Simulation summary

formula	symmetry	system	theory	remark	result	experiment
LaTa3O9	Pnma	hole-type charge carriers	r²SCAN with spin–orbit coupling	-	Seebeck coefficient at 300 K (doping 1e+18 per cm³) 604 μV/K; Seebeck coefficient at 300 K (doping 1e+19 per cm³) 407 μV/K; Seebeck coefficient at 300 K (doping 1e+20 per cm³) 222 μV/K; Seebeck coefficient at 300 K (doping 1e+21 per cm³) 91 μV/K	-
Ba3SnTeS4	Cmcm	Sn on Ba's site, site 4c at 0 0.05 0.25	r²SCAN+rVV10 with HSE06 band edges	further charges may be stable; From another starting structure this defect rearranged the whole cell, so a lower form exists, its energies are upper limits, and its levels may be wrong	zero phonon line (electron capture at charge +1) 2.37 eV; relaxation energy (electron capture at charge +1) 0.59 eV; mean phonon energy (electron capture at charge +1) 14 meV; lower bound on the Huang Rhys factor (electron capture at charge +1) 41.4; classical barrier to nonradiative capture (electron capture at charge +1) 1.35 eV; emission peak if radiative (electron capture at charge +1) 1.78 eV	-
ZrSn2Se6	C2/m	lattice parameters set to ZrSn2S6 values	rVV10	-	lowest optical phonon at the zone centre (negative if imaginary) 19.67 cm⁻¹	-
InI	Cmcm	-	r²SCAN with spin–orbit coupling	-	undoped conductivity over relaxation time (600 K) 3.7e-05 ×10¹⁸ per Ω m s; undoped conductivity over relaxation time (900 K) 0.0037 ×10¹⁸ per Ω m s	-
NbNiB	Cmcm	(001)-oriented surface, NbNiB termination above NbNiB	r2SCAN	-	surface energy 3.12 J/m2	-
Na2Pr4O2Cl9	P21/m	300 K	r2SCAN	-	cubic forces at classical thermal displacements percent of harmonic 20; four phonon percent of heat carrying phonons scattering 15; tunnelling percent of conductivity 41	-
YScNi2	P4/mmm	-	r2SCAN	-	field gradient Vzz (Ni) -0.62 ×10²¹ V/m²; field gradient's asymmetry (Ni) 0.00; quadrupole coupling size (Ni) 2.44 MHz; highest NQR line (Ni) 1.22 MHz	-
GeAs2Te4	R-3m	Cl substituting for Ge, 1 in 4	MACE-MPA-0 (machine-learned potential)	doubtful: it includes the strain energy of another functional's geometry	substitution energy 0.14 eV	-
C	R-3m	electrons	r²SCAN with spin–orbit coupling	The undoped crystal's own electrons and holes change the coefficient by 10 μV/K or more up to 10²⁰ per cm³ at 300 K, up to 10²⁰ at 600 K and up to 10²⁰ at 900 K, and the second set's often at heavier doping and lower temperature too. Those values hang on the overlap, and on giving electrons and holes the same relaxation time. r2SCAN can close a real gap. HSE06 gives these bands no gap	Seebeck coefficient at 300 K (doping 1e+18 per cm³) -5 μV/K; Seebeck coefficient at 300 K (doping 1e+19 per cm³) -15 μV/K; Seebeck coefficient at 300 K (doping 1e+20 per cm³) -53 μV/K	-
Sc2OsAu	Fm-3m	-	r2SCAN	-	net moment 0.00 μB/atom	-
ZrMnSi2	Immm	-	time-dependent r²SCAN	-	main peak of electron energy loss by TDDFT 19.6 eV	-
antiperovskite Ca3SnO	Pm-3m	at 600 K	r2SCAN	-	lattice thermal conductivity 3.3 W/(m K); isotopically pure lattice thermal conductivity 3.4 W/(m K); lattice thermal conductivity in 100 nm grains 2.8 W/(m K); lattice thermal diffusivity 1.8 mm²/s; isochoric heat capacity 1.81 MJ/(m³ K); heat capacity weighted anharmonic linewidth percent of frequency 3.6	-
ScNb13N	P4/mmm	-	r2SCAN	-	volume 17.4 Å³/atom	-
SrCuMnS3	P21/m	-	r2SCAN	-	electrons per atom (filled shells, Cu 3d) 9.6; band centre from the Fermi level (filled shells, Cu 3d) -2.38 eV; electrons per atom (filled shells, Mn 3d) 5.3; band centre from the Fermi level (filled shells, Mn 3d) -3.34 eV; electrons per atom (filled shells, S 3p) 5.1; band centre from the Fermi level (filled shells, S 3p) -3.19 eV	-
C24H18N6	P-1	at a pressure of 0.5 GPa	r²SCAN+D3(BJ)	-	volume 9.3 Å³/atom	C24H18N6 (P-1) at ambient pressure: volume 10.20 Å³/atom (298 K, diffraction)
CaMg14NiO16	P4/mmm	-	r2SCAN	-	mean field temperature 231 K; Curie Weiss temperature -217 K; magnon bandwidth 64 meV; fastest magnon speed 41 km/s	-
Fe3CoBe16Si4	P-43m	-	r2SCAN	-	largest atomic moment 0.40 μB; magnetisation 0.06 T; size of the spin polarisation at Fermi level 97 %; lead of parallel spins over the best other order 16 meV per magnetic atom	-
CuAu-ordered InGaP2	P-4m2	In on Ga's site, in the growth that favours it most	r²SCAN with HSE06 band edges	-	formation energy with Fermi level at valence band top (charge 0) -0.06 eV	-
Sr3In4Ge2	C2/m	-	PBEsol	-	bulk modulus 41 GPa	-
Th2Ni17-type Lu2Fe17	P63/mmc	-	r2SCAN	-	mean Bader basin volume (Lu) 14.4 Å³; mean Bader basin volume (Fe) 13.4 Å³	-
Ba6BiSb2As	P21/c	-	r²SCAN+rVV10 shifted to the HSE06 gap	-	refractive index at long wavelengths 2.87; electronic permittivity 8.22; refractive index at 589 nm 3.80; birefringence at long wavelengths 0.090; birefringence at 589 nm 0.125; onset of direct absorption at 1 per μm 1.36 eV	-
CuHgPaTe3	P21/m	-	r²SCAN+rVV10	-	field gradient Vzz (Cu) 2.02 ×10²¹ V/m²; field gradient's asymmetry (Cu) 0.43; quadrupole coupling size (Cu) 10.7 MHz; highest NQR line (Cu) 5.53 MHz	-
La2PdPt2	Immm	-	r2SCAN	-	volume 23.1 Å³/atom	-
SrAg2Te2	P-3m1	-	LDA	-	lowest optical phonon at the zone centre (negative if imaginary) 31.77 cm⁻¹	-